Q: What does r2SCAN give for BKNa2O3 (space group Pmmn, No. 59) (remark: without LO-TO splitting)?
A: The maximum zone-center phonon frequency (no LO-TO splitting) is 1255 cm⁻¹.

Q: What does optPBE-vdW give for a cobalt atom occupying a nickel lattice site (Co(Ni)) (next to 3 Ge) in GeLa2Ni2Si (space group P-6m2, No. 187) (site fraction 1/8)?
A: The ΔE_sub is 0.56 eV.

Q: What does r²SCAN with HSE06 band edges give for interstitial oxygen (O(i)) in GeHf3O8 (space group I-42m, No. 121) (at the defect's most favorable μ limit)?
A: The formation energy for E_F in the middle of the band gap is 2.03 eV.

Q: What does r2SCAN give for MgO6Ta2 (space group C2/m, No. 12)?
A: The lowest q = 0 optical phonon frequency ν_opt (minus sign if imaginary) is -105.3 cm⁻¹, the average ε_∞ is 3.855 and the isotropically averaged refractive index n(λ → ∞) is 1.963.
As measured, MgO6Ta2 (P42/mnm) has a refractive index of 2.18 (along c, direct focusing in a polarizing microscope).

Task: estimate the HSEsol result for WMo3S2Se6 (space group P-6m2).
Answer: calculated band-gap energy 0.88 eV

Q: What does PBEsol give for CdPb2S3 (space group Cmcm, No. 63)?
A: The volume per atom is 23.8 Å³/atom.

Task: estimate the r²SCAN with spin–orbit coupling result for holes in MoO3 (space group P4/nmm) (remark: The undoped crystal's own electrons and holes change the coefficient by 10 μV/K or more up to 10²⁰ per cm³ at 300 K, up to 10²⁰ at 600 K and up to 10²¹ at 900 K, and the second set's often at heavier doping and lower temperature too. Those values, of which some even have their sign reversed, hang on the gap, and on giving electrons and holes the same relaxation time. r2SCAN usually makes a gap too narrow. HSE06 gives these bands a gap of 0.82 eV).
Answer: thermoelectric power (TEP) at 900 K with doping of 1e+18 per cubic centimetre -99 μV/K, thermoelectric power (TEP) at 900 K with doping of 1e+19 per cubic centimetre -97 μV/K, thermoelectric power (TEP) at 900 K with doping of 1e+20 per cubic centimetre -63 μV/K and thermoelectric power (TEP) at 900 K with doping of 1e+21 per cubic centimetre 124 μV/K

Task: estimate the r²SCAN+rVV10 result for Sc4SeTe4 (space group C2/m, No. 12).
Answer: crystal density 5.46 g/cc, energy above the lowest-energy combination of other phases 33 meV per atom, cohesive energy (E_coh) 4.81 eV per atom and electronic density of states at the Fermi level N(E_F) 0.44 per eV per atom

Task: estimate the r²SCAN with HSE06 band edges result for a boron atom occupying a germanium lattice site (B(Ge)) in orthorhombic Ca2Ge.
Answer: number of unpaired electrons per defect of charge 0 1 and number of unpaired electrons per defect of charge -1 0.00

Q: What does r²SCAN+rVV10 give for Bi2CaSrZn (space group Cmc21, No. 36) (at T = 300 K)?
A: The lattice contribution to the thermal conductivity along a within one grain of size 100 nm is 1.3 W/mK, the single-grain lattice thermal conductivity κ_l (b axis, 100 nm grain) is 0.90 W/mK and the κ_L along c in a single 100 nm grain is 0.81 W/mK.

Q: What does r2SCAN give for Ta6FeGa2 (space group P-62m) (remark: metallic, and in good metals electrons carry most of the heat)?
A: The B/G is 1.99, the longitudinal wave speed c_L is 4.87 km s⁻¹, the shear sound velocity is 2.67 km s⁻¹, the mean acoustic wave velocity is 2.98 km s⁻¹, the θ_D is 348 K and the minimum phonon thermal conductivity is 0.88 W/mK.

Q: What does r2SCAN give for BaGeSn (space group Pnma, No. 62)?
A: The crystal density is 5.25 g/cc, the energy above the lowest-energy combination of other phases is 72 meV per atom and the cohesive energy (E_coh) is 3.65 eV per atom.

Q: What does r²SCAN+U+rVV10 shifted to the HSE06 gap give for Fe(N2H5)2(SO4)2 (space group P-1)?
A: The direct absorption edge (α = 1 μm⁻¹) is 5.65 eV, the calculated blueshift of the absorption onset from the bandgap is 1.43 eV, the direct absorption edge (α = 10 μm⁻¹) is 6.28 eV, the α at 589 nm (direct transitions only) is 0.00 per μm and the photovoltaic efficiency limit of a 0.5 μm film from direct optical transitions is 0.0 %.

Task: estimate the r²SCAN with spin–orbit coupling result for holes in Ba3O9Sc2W (space group P-3m1, No. 164).
Answer: peak thermoelectric power factor per relaxation time at 300 K 26 ×10¹⁰ W/(m K² s), peak thermoelectric power factor per relaxation time at 600 K 45 ×10¹⁰ W/(m K² s) and peak thermoelectric power factor per relaxation time at 900 K 53 ×10¹⁰ W/(m K² s)

Q: What does r2SCAN give for the (0001) surface of GdNiZn (space group P-62m) (ending in Gd3Ni over Ni2Zn3)?
A: The workfunction is 3.16 eV.

Q: What does r2SCAN give for GeO5Sr3 (space group I4cm, No. 108)?
A: The magnetic moment is 0.00 Bohr magnetons per atom.

Task: estimate the r²SCAN+rVV10 result for C4H7AsO2S2 (space group Fdd2, No. 43).
Answer: m_h* along a 1.4 m_e, hole effective mass along [001] 5.3 m_e and hole effective mass along b 26 m_e

Task: estimate the HSE12s result for NbS2 (space group R-3m, No. 166) ((0001) in-plane biaxial strain of +2.4%, no out-of-plane cell relaxation).
Answer: electronic DOS in a window of about ±0.2 eV centered on the Fermi energy 0.598 states/eV per atom and ⟨v_F⟩ 4.797 10⁵ m/s

Q: What does r²SCAN+rVV10 give for Ge22Se32Te46 glass (remark: a learned potential made the glass; this method failed its lab check; its conductivities tend to be low)?
A: The thermal conductivity at 100 K from Allen-Feldman theory is 0.119 W/mK, the thermal conductivity at 150 K from Allen-Feldman theory is 0.123 W/mK, the thermal conductivity at 200 K from Allen-Feldman theory is 0.125 W/mK, the thermal conductivity at 250 K from Allen-Feldman theory is 0.126 W/mK, the thermal conductivity at 400 K from Allen-Feldman theory is 0.127 W/mK and the thermal conductivity at 500 K from Allen-Feldman theory is 0.127 W/mK.

Task: estimate the r2SCAN result for YCo2Sb2 (space group I4/mmm).
Answer: normalized volume derivative of the magnetic moment, (V/M)(dM/dV) 1.14 and bulk modulus 107 GPa

Q: What does r²SCAN+rVV10 with HSE06 band edges give for a nitrogen atom occupying a sulfur lattice site (N(S)) in HfS3 (space group P21/m, No. 11) (site multiplicity 2, Wyckoff letter e, coordinates 0.62 0.25 0.83)?
A: The no-phonon line energy for hole trapping by the defect in charge state -1 is 1.22 eV, the lattice relaxation energy for hole capture by the -1 charge state is 0.51 eV, the mean phonon energy ħω for hole capture at q = -1 is 34 meV, the lower limit of the Huang-Rhys parameter for hole capture at q = -1 is 14.8, the crossing-point barrier for nonradiative multiphonon hole capture by the center in charge state -1 is 0.25 eV and the free-to-bound emission peak (radiative hole capture, initial q = -1) is 0.71 eV.

Q: What does PET-MAD-S 1.6 (machine-learned potential) give for Ca2Zn3Se4Te (space group R3m) (remark: without LO-TO splitting)?
A: The maximum zone-center phonon frequency (no LO-TO splitting) is 273 cm⁻¹.

Task: estimate the r2SCAN result for Mn5Rh (space group Cmmm, No. 65).
Answer: density of states at the Fermi energy 0.52 per eV per atom

Q: What does r²SCAN+rVV10 give for Ag2Hg2I3 (space group C2/m, No. 12)?
A: The unscreened plasma energy of the conduction electrons is 2.27 eV, the lowest principal unscreened plasma frequency is 0.74 eV, the lowest plasmon energy is 1.30 eV, the onset of interband transitions is 2.43 eV, the width of the transparent region above the plasmon frequency is 1.13 eV and the total solar absorptance of an opaque surface is 75 %.

Q: What does r2SCAN give for Pd15Sn4Te (space group P4/mmm, No. 123)?
A: The enthalpy of formation is -0.43 eV per atom.

Task: estimate the r²SCAN with spin–orbit coupling result for Ca4N2S (space group Cmcm, No. 63).
Answer: intrinsic carrier conc. (T = 900 K) 3e+16 cm^-3

Task: estimate the r2SCAN result for NNb8 (space group P42/mnm, No. 136).
Answer: volume per atom 16.7 Å³/atom

Task: estimate the HSE06 result for Mg on Zn's site next to W on In's site in InGaZnO4 (space group P2/m) (an ordered alloy).
Answer: pair binding energy for (Mg(Zn)–W(In))^2+ from Mg(Zn)^0 + W(In)^2+ (energy cost of separating the pair) 0.02 eV and pair binding energy for (Mg(Zn)–W(In))^+ from Mg(Zn)^0 + W(In)^+ (energy cost of separating the pair) 0.01 eV

Task: estimate the HSE06 result for Cl on S's site in CuNbS3 (space group Pnma) (site 4c at 0.42 0.25 0.1) (remark: further charges may be stable).
Answer: charge-state transition level (+/0) referenced to the VBM 0.72 eV and donor ionization energy (+/0) 0.30 eV

Q: What does r²SCAN with HSE06 band edges give for interstitial silver (Ag(i)) in Ag2CdO4 (space group I41/a, No. 88) (remark: further charges may be stable)?
A: The reorganization energy for electron capture by the q = +2 defect is 0.20 eV, the average phonon energy for electron capture in charge state +2 is 34 meV and the spectral width of the emission at T = 300 K (e⁻ capture, initial q = +2) is 0.26 eV.

Task: estimate the r²SCAN+rVV10 shifted to the HSE06 gap result for In3I2Cl (space group I4/mmm).
Answer: calculated blueshift of the absorption onset from the bandgap 0.08 eV, direct absorption edge (α = 10 μm⁻¹) 2.64 eV, α at 589 nm (direct transitions only) 5.8 per μm and photovoltaic efficiency limit of a 0.5 μm film from direct optical transitions 28.0 %

Task: estimate the SCAN result for neutral interstitial tin (Sn(i)) in Ba2O6SnTi (space group Fm-3m, No. 225) (pure-element reservoirs, 30-atom supercell) (remark: doubtful: it includes the strain energy of another functional's geometry).
Answer: formation energy E_f 10.19 eV